Computed values

We ran PBEsol on half-Heusler ZrIrAs in F4̄3m and found that its minimum optical phonon frequency ω_min at the Γ point (imaginary modes negative) is 175.3 cm-1, its isotropic average of the lattice thermal conductivity tensor at 300 K is 13.35 W/mK and its average lattice thermal conductivity of the isotopically pure crystal at 300 K is 13.66 W/mK.
We ran r²SCAN+rVV10 on tetragonal TlPb₈O₄Br₉ in P4/n and found that its energy separation between the two highest valence bands is 0.00 eV.
We ran r²SCAN on LaAuAl6 in P4/mmm and found that its imaginary dielectric function ε2 (interband only) at 3 eV is 24 and its imaginary dielectric function ε2 (interband only) at 5 eV is 5.5.
We ran r²SCAN+rVV10 on orthorhombic Ba₂YGaTe₅ in Cmc2₁ and found that its volume per atom is 35.4 Å3/atom. In experiments on it, the volume is 34.73 Å³/atom (153 K, diffraction).
When orthorhombic LaTaN₂O in Fmmm (C2/m before relaxation) is calculated with RPA@r²SCAN, the ΔEf is -2.06 eV per atom.
When Sc3VFe5 in R-3m is calculated with r²SCAN, the shear elastic modulus is 64 GPa and the modulus of elasticity in tension is 161 GPa.
When LuFe2O4 in Pm is calculated with r²SCAN+U and HSE06, the highest polar longitudinal optical phonon frequency is 725 cm-1.
We ran r²SCAN on tetragonal Sr₂CoFeO₆ in I4/mmm and found that its magnetic transition temperature from mean-field theory (MFT) is 959 K, its Weiss temperature is 954 K and its magnon bandwidth W is 350 meV.
When Ag3(AsO4)2 in P21/c is calculated with r²SCAN, the maximum phonon wavenumber is 846 cm-1, the highest LO phonon frequency at Γ is 846 cm-1, the first moment of the normalized phonon density of states is 342 cm-1, the Debye characteristic temperature from the first moment of the phonon spectrum is 657 K, the widest phononic band gap is 172 cm-1 and the zero-point energy is 63.7 meV atom⁻¹.
When orthorhombic CaCu₂S₂ in Pnma is calculated with HSE06, the calculated band gap Eg is 1.96 eV.
We ran r²SCAN+U+rVV10 on NiSnCl6 in P-31c and found that its ΔEf is -1.11 eV per atom.
We ran r²SCAN on hexagonal BaZn(BO₃)F in P6̄ and found that its avg. Bader vol. (Ba) is 24.3 Å^3, its avg. Bader vol. (Zn) is 9.5 Å^3, its avg. Bader vol. (B) is 1.9 Å^3, its avg. Bader vol. (O) is 15.1 Å^3 and its avg. Bader vol. (F) is 14.2 Å^3.